## Ca2SiS4 (space group Pnma), site: Ca1
r²SCAN+U ΔSCF, scaled to measurement results
estimated energy of the first Ce³⁺ 4f–5d absorption band: 2.63 eV

## CsLaP2S6 (space group P21/c)
PBEsol ΔSCF, scaled to measurement results
estimated energy of the first Ce³⁺ 4f–5d absorption band: 3.56 eV

## strontium tetraphosphate (space group P-1)
r²SCAN+U ΔSCF, scaled to measurement results
estimated energy of the first Ce³⁺ 4f–5d absorption band: 4.09 eV

## CaLuScO4 (space group Pnma)
PBEsol ΔSCF, scaled to measurement results
estimated energy of the first Ce³⁺ 4f–5d absorption band: 2.66 eV

## LiBaAl3N4 (space group P42/m)
PBEsol ΔSCF, scaled to measurement results
estimated energy of the first Ce³⁺ 4f–5d absorption band: 2.28 eV

## CaMgW2O8 (space group C2/m)
r²SCAN+U ΔSCF, scaled to measurement results
estimated energy of the first Ce³⁺ 4f–5d absorption band: 3.65 eV